VTe2 (C2/m) / r2SCAN+rVV10 / crystal density (300 K) 6.45 g/cm3 / B_static 32 GPa / bulk modulus B at 0 K 31 GPa / bulk modulus B at 300 K 30 GPa / isobaric heat capacity at 300 K 74.1 J/(mol K) / gravimetric heat capacity (T = 300 K) 0.242 kJ/(kg K) [lab value: heat capacity = 74.37 J/(mol K) (298.15 K, calorimetry)]
Sr2CuZn5 (Cmcm) / r²SCAN / distance to the convex hull 62 meV per atom / cohesion energy 2.03 eV per atom / density of states at the Fermi level 0.48 per eV per atom / γ_bare 9.04 mJ/(mol K²) / D_calc 5.56 g/cm3
Pr7 Pt3 (#186) / r²SCAN (remark: 4f levels left out) / distance to the convex hull 0.0 meV per atom / density of states at the Fermi level 1.04 per eV per atom / γ_bare 24.6 mJ/(mol K²) / D_calc 8.77 g/cm3 / formation energy with SOC -0.782 eV per atom
Gd1 Pt1 Rh1 (#74) / r²SCAN / distance to the convex hull 1 meV per atom / cohesion energy 6.00 eV per atom / density of states at the Fermi level 0.76 per eV per atom / γ_bare 5.40 mJ/(mol K²) / D_calc 13.79 g/cm3 / formation energy with SOC -0.955 eV per atom
Cu1 Mo1 Zr2 (#225) / r²SCAN / distance to the convex hull 79 meV per atom / cohesion energy 5.29 eV per atom / density of states at the Fermi level 0.69 per eV per atom / γ_bare 6.48 mJ/(mol K²) / D_calc 7.92 g/cm3
Pd2 Pt1 Sr2 (#71) / r²SCAN / distance to the convex hull 39 meV per atom / cohesion energy 4.21 eV per atom / density of states at the Fermi level 0.28 per eV per atom / γ_bare 3.35 mJ/(mol K²) / D_calc 8.38 g/cm3 / formation energy with SOC -0.700 eV per atom
Au1 Bi8 Ni3 (#148) / r²SCAN / distance to the convex hull 43 meV per atom / cohesion energy 2.93 eV per atom / density of states at the Fermi level 0.42 per eV per atom / γ_bare 12.0 mJ/(mol K²) / D_calc 11.57 g/cm3 / formation energy with SOC 0.080 eV per atom
Bi2 Sb1 Se3 (#164) / r2SCAN+rVV10 / distance to the convex hull 5 meV per atom / cohesion energy 3.03 eV per atom / density of states at the Fermi level 0.04 per eV per atom / γ_bare 0.60 mJ/(mol K²) / D_calc 7.27 g/cm3 / formation energy with SOC -0.282 eV per atom
Ba3 In1 Ir1 (#14) / r²SCAN / distance to the convex hull 56 meV per atom / cohesion energy 3.46 eV per atom / density of states at the Fermi level 0.81 per eV per atom / γ_bare 9.55 mJ/(mol K²) / D_calc 6.06 g/cm3 / formation energy with SOC -0.328 eV per atom
Co3 La1 Pd2 (#65), -2% strain applied along the [010] axis / PBEsol+DMFT / coefficient of the T-linear term in the electronic heat capacity 153.84 mJ/(mol K²)
Ba2Pt3ZnSi4 (P-4m2) / r²SCAN / distance to the convex hull 121 meV per atom / cohesion energy 4.87 eV per atom / density of states at the Fermi level 0.44 per eV per atom / γ_bare 10.3 mJ/(mol K²) / D_calc 8.73 g/cm3 / formation energy with SOC -0.733 eV per atom
Nb14 Pd1 Ta1 (#65) / r²SCAN / distance to the convex hull 21 meV per atom / cohesion energy 6.42 eV per atom / density of states at the Fermi level 1.07 per eV per atom / γ_bare 40.3 mJ/(mol K²) / D_calc 9.28 g/cm3 / formation energy with SOC -0.041 eV per atom
cubic ZrC / GGA-PBEsol / average linear CTE at 300 K 5.462 ×10⁻⁶ K⁻¹ / Grüneisen γ(300 K) 1.585 / Cp(300 K) 37.88 J/(mol K) / entropy at 298.15 K 32.68 J/(mol K) [lab value: linear thermal expansion coefficient = 6.66 10⁻⁶/K (cubic), heat capacity = 37.8 J/(mol K) (B1), standard entropy = 33.3 J/(mol K) (cubic, 298 K)]
La2PdPt3Sb4 (P-4m2) / r²SCAN / distance to the convex hull 13 meV per atom / cohesion energy 4.91 eV per atom / density of states at the Fermi level 0.28 per eV per atom / γ_bare 6.5 mJ/(mol K²) / D_calc 10.51 g/cm3 / formation energy with SOC -0.966 eV per atom
Am1 Li3 Sb2 (#164) / r²SCAN / 50 K vibrational entropy 29.4 J/(mol K) / 100 K vibrational entropy 76.8 J/(mol K) / 200 K vibrational entropy 151.2 J/(mol K) / 298 K vibrational entropy 204.0 J/(mol K) / 600 K vibrational entropy 303.6 J/(mol K) / 1000 K vibrational entropy 378.6 J/(mol K)
BaMgBiF (P4/nmm) / r2SCAN+rVV10 / isochoric heat capacity CV at T = 50 K 38.0 J/(mol K) / isochoric heat capacity CV at T = 100 K 68.4 J/(mol K) / isochoric heat capacity CV at T = 200 K 89.2 J/(mol K) / isochoric heat capacity CV at T = 298 K 94.8 J/(mol K) / isochoric heat capacity CV at T = 600 K 98.4 J/(mol K) / isochoric heat capacity CV at T = 1000 K 99.2 J/(mol K)
orthorhombic perovskite NaOsO3 / r²SCAN / 50 K vibrational entropy 4.0 J/(mol K) / 100 K vibrational entropy 21.5 J/(mol K) / 200 K vibrational entropy 63.5 J/(mol K) / 298 K vibrational entropy 99.0 J/(mol K) / 600 K vibrational entropy 175.0 J/(mol K) / 1000 K vibrational entropy 235.5 J/(mol K)
Ir1 Nb6 Ru1 (#200) / PET-OMAD-S (machine-learned potential) / average linear CTE at 300 K 6.329 ×10⁻⁶ K⁻¹ / Grüneisen γ(300 K) 1.589 / Cp(300 K) 192.72 J/(mol K) / entropy at 298.15 K 279.84 J/(mol K)
a-HfAlLaON (18.8 at.% Hf, 9.4 at.% Al, 9.4 at.% La, 55.5 at.% O and 6.9 at.% N) / r2SCAN+rVV10 (remark: a learned potential made the glass) / lattice vibrational entropy at 300 K 2.45 k_B per atom / phonon zero-point energy 68.4 meV per atom
VCuGa2 (P4/mmm) / PBEsol+DMFT / coefficient of the T-linear term in the electronic heat capacity 3.808 mJ/(mol K²)
Ag1 Ni6 W1 (#123) / r²SCAN / distance to the convex hull 104 meV per atom / cohesion energy 4.78 eV per atom / density of states at the Fermi level 0.46 per eV per atom / γ_bare 8.64 mJ/(mol K²) / D_calc 11.31 g/cm3 / formation energy with SOC 0.067 eV per atom
Ge1 Ni1 Pr1 Rh1 Sb1 (#129) / PBEsol+DMFT / coefficient of the T-linear term in the electronic heat capacity 6.795 mJ/(mol K²)
ZrTaNi2 (Amm2) / r²SCAN / distance to the convex hull 89 meV per atom / cohesion energy 6.03 eV per atom / density of states at the Fermi level 0.82 per eV per atom / γ_bare 7.68 mJ/(mol K²) / D_calc 10.51 g/cm3 / formation energy with SOC -0.292 eV per atom
KFe(CO)3(CN)3 (R-3) / r2SCAN+rVV10 / isochoric heat capacity CV at T = 50 K 77 J/(mol K) / isochoric heat capacity CV at T = 100 K 130 J/(mol K) / isochoric heat capacity CV at T = 200 K 202 J/(mol K) / isochoric heat capacity CV at T = 298 K 242 J/(mol K) / isochoric heat capacity CV at T = 600 K 290 J/(mol K) / isochoric heat capacity CV at T = 1000 K 316 J/(mol K)